DFT results

Within r²SCAN, C$_{3}$Si in P31m is found to have an orientation-averaged linear thermal expansion coefficient α$_{L}$(300 K) of 1.949 ppm/°C, an average Grüneisen parameter at 300 K of 0.771, a constant-pressure heat capacity at 300 K of 43.36 J/(mol K) and a S_298.15 of 22.820 J/(mol K). GeSi$_{2}$ in I-4m2 was studied in PET-OMAD-S (machine-learned potential), where its softest optical mode frequency at q = 0 (negative if unstable) equals 94.13 cm-1, its orientation-averaged linear thermal expansion coefficient α$_{L}$(300 K) equals 3.338 ppm/°C, its average Grüneisen parameter at 300 K equals 0.479, its constant-pressure heat capacity at 300 K equals 63.48 J/(mol K) and its S_298.15 equals 72.18 J/(mol K). a-Ge–Te (38 at.% Ge and 62 at.% Te) was studied in r2SCAN+rVV10 (remark: a learned potential made the glass), where its phonon contribution to the entropy at 300 K equals 5.62 k_B per atom and its zero-point vibrational energy equals 20.4 meV atom⁻¹. BaLiPb$_{2}$ in P2$_{1}$/m was studied in r²SCAN, where its hull distance equals 0.0 meV atom⁻¹, its cohesive energy equals 2.90 eV/atom, its DOS at E$_{F}$ equals 0.39 per eV per atom, its band value of the electronic specific heat coefficient equals 3.72 mJ/(mol K²), its density equals 7.22 g/cm^3 and its formation energy with SOC equals -0.634 eV/atom. C$_{2}$PV$_{3}$ in P6$_{3}$/mmc was studied in r²SCAN, where its hull distance equals 60 meV atom⁻¹, its cohesive energy equals 6.10 eV/atom, its DOS at E$_{F}$ equals 0.67 per eV per atom, its band value of the electronic specific heat coefficient equals 9.54 mJ/(mol K²) and its density equals 5.58 g/cm^3. Within r²SCAN, GeIr$_{5}$Sc$_{2}$Si$_{2}$ in P4/mbm is found to have a hull distance of 85 meV atom⁻¹, a cohesive energy of 6.57 eV/atom, a DOS at E$_{F}$ of 0.29 per eV per atom, a band value of the electronic specific heat coefficient of 6.8 mJ/(mol K²), a density of 12.94 g/cm^3 and a formation energy with SOC of -0.852 eV/atom. N$_{3}$ScTi$_{2}$ in C2/m (element: Ti) was studied in r2SCAN, harmonic, at constant volume, where its lattice specific heat at 298 K in the harmonic approximation (r2SCAN) equals 109.8 J/(mol K). Within r²SCAN, Sr2NF in Fd-3m is found to have a C$_{V}$ at 50 K of 25.2 J/(mol K), a C$_{V}$ at 100 K of 58.0 J/(mol K), a C$_{V}$ at 200 K of 83.2 J/(mol K), a C$_{V}$ at 298 K of 91.2 J/(mol K), a C$_{V}$ at 600 K of 97.6 J/(mol K) and a C$_{V}$ at 1000 K of 98.8 J/(mol K). Within r²SCAN, CuNi$_{4}$Y in P-6m2 is found to have a hull distance of 2 meV atom⁻¹, a cohesive energy of 4.71 eV/atom, a DOS at E$_{F}$ of 0.80 per eV per atom, a band value of the electronic specific heat coefficient of 11.34 mJ/(mol K²) and a density of 7.97 g/cm^3. Within r²SCAN, Li$_{2}$P$_{2}$Th in P-3m1 is found to have a C$_{V}$ at 50 K of 19.5 J/(mol K), a C$_{V}$ at 100 K of 54.0 J/(mol K), a C$_{V}$ at 200 K of 95.5 J/(mol K), a C$_{V}$ at 298 K of 110.0 J/(mol K), a C$_{V}$ at 600 K of 121.0 J/(mol K) and a C$_{V}$ at 1000 K of 123.5 J/(mol K). V6Si5 in Ibam was studied in r²SCAN, where its phonon contribution to the entropy (T = 50 K) equals 6 J/(mol K), its phonon contribution to the entropy (T = 100 K) equals 40 J/(mol K), its phonon contribution to the entropy (T = 200 K) equals 139 J/(mol K), its phonon contribution to the entropy (T = 298 K) equals 223 J/(mol K), its phonon contribution to the entropy (T = 600 K) equals 398 J/(mol K) and its phonon contribution to the entropy (T = 1000 K) equals 535 J/(mol K). amorphous C67H33 at 2.654 g/cm³ was studied in r2SCAN+rVV10 (remark: a learned potential made the glass; the glass is under strong stress), where its phonon contribution to the entropy at 300 K equals 0.378 k_B per atom and its zero-point vibrational energy equals 229 meV atom⁻¹. barium nickel tungstate (Ba2NiWO6) in Fm-3m was studied in r2SCAN+U, where its mean atomic volume V$_{at}$ (T = 300 K) equals 13.39 A^3/atom, its density at 300 K equals 7.60 g/cm^3, its static-lattice bulk modulus equals 145 GPa, its bulk modulus B at 0 K equals 141 GPa, its bulk modulus B at 300 K equals 137 GPa and its heat capacity C$_{p}$ at 300 K equals 205 J/(mol K). In the lab, it shows a volume of 13.11 Å³/atom (diffraction). GaMg$_{4}$Zn in R-3m was studied in r²SCAN, where its hull distance equals 99 meV atom⁻¹, its cohesive energy equals 1.88 eV/atom, its DOS at E$_{F}$ equals 0.43 per eV per atom, its band value of the electronic specific heat coefficient equals 6.12 mJ/(mol K²) and its density equals 2.90 g/cm^3. Within r²SCAN, Al$_{2}$Pd$_{2}$Zn in P4/mbm is found to have a hull distance of 92 meV atom⁻¹, a cohesive energy of 4.03 eV/atom, a DOS at E$_{F}$ of 0.17 per eV per atom, a band value of the electronic specific heat coefficient of 2.00 mJ/(mol K²) and a density of 7.31 g/cm^3. Within r²SCAN, RhIn5 in I4/mcm is found to have a cohesive energy of 3.16 eV/atom, a DOS at E$_{F}$ of 0.39 per eV per atom, a band value of the electronic specific heat coefficient of 5.52 mJ/(mol K²) and a density of 8.32 g/cm^3. Within r²SCAN, CuLuO$_{2}$ in R-3m is found to have a phonon contribution to the entropy (T = 50 K) of 13.2 J/(mol K), a phonon contribution to the entropy (T = 100 K) of 36.0 J/(mol K), a phonon contribution to the entropy (T = 200 K) of 74.4 J/(mol K), a phonon contribution to the entropy (T = 298 K) of 104.0 J/(mol K), a phonon contribution to the entropy (T = 600 K) of 166.0 J/(mol K) and a phonon contribution to the entropy (T = 1000 K) of 215.2 J/(mol K). Within r2SCAN+rVV10, a-Ti-Si-O (cation ratio Ti:Si = 91:9) (remark: a learned potential made the glass) is found to have a phonon contribution to the entropy at 300 K of 1.98 k_B per atom and a zero-point vibrational energy of 77.7 meV atom⁻¹. Cr$_{8}$Cu$_{3}$InS$_{16}$ in R3m was studied in r²SCAN, where its hull distance equals 5 meV atom⁻¹, its cohesive energy equals 4.12 eV/atom, its DOS at E$_{F}$ equals 0.29 per eV per atom, its band value of the electronic specific heat coefficient equals 19.0 mJ/(mol K²) and its density equals 4.14 g/cm^3. Within r²SCAN, Pt$_{2}$Si$_{2}$Tb in I4/mmm is found to have a phonon contribution to the entropy (T = 50 K) of 30.5 J/(mol K), a phonon contribution to the entropy (T = 100 K) of 74.0 J/(mol K), a phonon contribution to the entropy (T = 200 K) of 138.0 J/(mol K), a phonon contribution to the entropy (T = 298 K) of 182.0 J/(mol K), a phonon contribution to the entropy (T = 600 K) of 265.0 J/(mol K) and a phonon contribution to the entropy (T = 1000 K) of 328.0 J/(mol K). Rh2PtCuAl4 in R-3m was studied in PBEsol+DMFT, where its electronic specific heat coefficient equals 6.144 mJ/(mol K²). orthorhombic NdPd3H4 in Imm2 was studied in PET-OMat, harmonic, on a structure that the potential relaxed and DFT didn't, where its MLIP ratio of the top to the bottom of the first phonon gap (1 if gapless) equals 2.94, its E$_{ZP}$ (ML potential) equals 89.8 meV atom⁻¹ and its vibrational contribution to the entropy at T = 298 K (ML potential) equals 191.2 J/(mol K). Within r²SCAN, GaInScZr in P4mm is found to have a hull distance of 93 meV atom⁻¹, a cohesive energy of 4.29 eV/atom, a DOS at E$_{F}$ of 0.70 per eV per atom, a band value of the electronic specific heat coefficient of 6.56 mJ/(mol K²) and a density of 6.56 g/cm^3. Within r²SCAN, PdSn$_{3}$Sr in I4mm is found to have a phonon contribution to the entropy (T = 50 K) of 40.0 J/(mol K), a phonon contribution to the entropy (T = 100 K) of 99.0 J/(mol K), a phonon contribution to the entropy (T = 200 K) of 176.5 J/(mol K), a phonon contribution to the entropy (T = 298 K) of 224.5 J/(mol K), a phonon contribution to the entropy (T = 600 K) of 310.5 J/(mol K) and a phonon contribution to the entropy (T = 1000 K) of 374.0 J/(mol K).